Reported measurements

NiS2 (pyrite, Pa-3, Z = 4) by measurement -> conventional cell volume 183 Å³
Mn3TeO6 (Mg3TeO6 type, R-3, hexagonal axes, 60 atoms per cell, X-ray diffraction) by measurement -> conventional cell volume 728.5 Å³
LaMgGa (P-62m, Z = 3) by measurement -> conventional cell volume 230 Å³
CsPbI3 (Pnma, 20 atoms per cell, 295 K, diffraction) by measurement -> conventional cell volume 949.2 Å³
Nd2Tl (P63/mmc, 6 atoms per cell, diffraction) by measurement -> conventional cell volume 179 Å³
Co5H22C12O14 (P-1, 53 atoms per cell, 293 K, diffraction) by measurement -> conventional cell volume 490.7 Å³
HfOs2 (MgZn2 type (C14), P63/mmc, Z = 4) by measurement -> conventional cell volume 198.9 Å³
ScIr2 (Fd-3m, 24 atoms per cell, diffraction) by measurement -> conventional cell volume 396.7 Å³